First-principles data

BeSe (space group P63/mmc) was studied in DFT-HSE06, where its electronic permittivity equals 10.10, its lowest optical vibration at Γ equals -228 cm⁻¹ and its highest vibration at Γ, with the longitudinal shift equals 525 cm⁻¹. When BeSe (F-43m) is measured, the electronic permittivity is 6.1.